crystal & symmetry & case & method & remark & result & measured \\
\hline
(001)-oriented AuSn$_4$ surface & I4$_1$/a, no. 88 & 2 Sn termination above 2 Sn & DFT-r2SCAN & - & work function 4.13 eV & - \\
Bi$_2$SeS$_2$ & R-3m, no. 166 & - & Boltzmann equation in r2SCAN+rVV10 & - & share of the lattice thermal conductivity that is tunnelling between modes at 300 K by the Boltzmann equation in r2SCAN 6.00 %; ratio of the lattice thermal conductivity in r2SCAN with dispersion forces at 300 K in the best direction to that in the worst 3.3; lattice thermal conductivity in its worst direction at 300 K by the Boltzmann equation in r2SCAN 0.94 W/(m K); mean width of the phonons, as a share of their frequency, in r2SCAN with dispersion forces at 300 K 3.5 %; mean lattice thermal conductivity at 300 K by the Boltzmann equation in r2SCAN 2.39 W/(m K) & Bi2SeS2 (Pnma): thermal conductivity = 0.87 W/(m K) (polycrystal, 99% dense, 295 K, less the electrons' part, laser flash) \\
Lu3AlO6 & Cmc21 & - & DFT-r2SCAN & - & mean on site force constant (Lu) 253 N/m; mean on site force constant (Al) 447 N/m; mean on site force constant (O) 215 N/m & - \\
amorphous 67SnO$_2$·25SiO$_2$·8WO$_3$ & - & - & r2SCAN+rVV10 & a learned potential made the glass & density 5.48 g/cm³ & - \\
RbNdSeS & R3m, no. 160 & - & r2SCAN+rVV10 & 4f levels left out & energy above hull 4 meV/atom; density 4.63 g/cm³ & - \\
ordered SrMg$_2$Sn$_{1.5}$Ge$_{0.5}$ & P-4m2, no. 115 & - & DFT-r2SCAN & - & colour CIELAB (L*) 73; colour CIELAB (a*) -2; colour CIELAB (b*) -9; colour CIELAB (C*) 10 & - \\
cerium monosilicide & Pnma, no. 62 & - & DFT-r2SCAN & the magnetic order is undecided & largest atomic moment 1.09 μB; magnetisation 0.35 T; size of the spin polarisation at Fermi level 16 %; lead of parallel spins over the best other order -2 meV per magnetic atom & saturation moment per atom = 0.875 μB (orthorhombic FeB-type, single crystal) \\
Mo$_2$CrPd$_8$ & C2/m, no. 12 & - & DFT-r2SCAN & - & bulk modulus 192 GPa & - \\
ordered Mg$_{0.25}$Hg$_{0.25}$Zn$_{0.5}$Se & R3m, no. 160 & - & DFT-r2SCAN & - & formation energy -0.82 eV per atom & - \\
double perovskite Sr$_2$ZnMoO$_6$ & I4/m, no. 87 & O-site N (N$_{O}$), 4e site (0, 0, 0.26) & DFT-HSE06 & - & transition level above valence band (+3/+2) 1.30 eV; transition level below conduction band (+3/+2) 2.34 eV & - \\
Cs$_4$EuSn$_3$Se$_9$ & R3, no. 146 & - & r2SCAN+rVV10 & - & formation energy -1.16 eV per atom & - \\
La$_2$Au$_4$Al$_3$Sn & P-4m2, no. 115 & - & DFT-r2SCAN & - & field gradient Vzz (La) 6.14 ×10²¹ V/m²; field gradient's asymmetry (La) 0.51; quadrupole coupling size (La) 30.6 MHz; highest NQR line (La) 6.37 MHz; field gradient Vzz (Sn) -9.23 ×10²¹ V/m²; field gradient's asymmetry (Sn) 0.00 & - \\
Ta$_4$Ru$_5$Rh & C2/m, no. 12 & - & DFT-r2SCAN & - & reflectance (450 nm) 58 %; reflectance (550 nm) 57 %; reflectance (633 nm) 56 %; reflectance (650 nm) 56 % & - \\
Ti$_2$CuN & Cmcm, no. 63 & - & DFT-r2SCAN & - & mean Bader basin volume (Ti) 10.0 Å³; mean Bader basin volume (Cu) 17.0 Å³; mean Bader basin volume (N) 11.2 Å³ & - \\
Cu2CdSiTe2S2 & C2 & holes & r2SCAN + spin-orbit coupling & The undoped crystal's own electrons and holes change the coefficient by 10 μV/K or more up to 10¹⁸ per cm³ at 900 K, and the second set's often at heavier doping and lower temperature too. Those values hang on the gap, and on giving electrons and holes the same relaxation time. r2SCAN usually makes a gap too narrow. HSE06 gives these bands a gap of 1.55 eV & highest power factor over relaxation time (with a coefficient of at least 100 microvolt per K, 300 K) 9.8 ×10¹⁰ W/(m K² s) & - \\
a-Sb$_{33}$Te$_{54}$Se$_{13}$ & - & - & r2SCAN with HSE06's shift & a learned potential made the glass & refractive index at 1550 nm 4.822 & - \\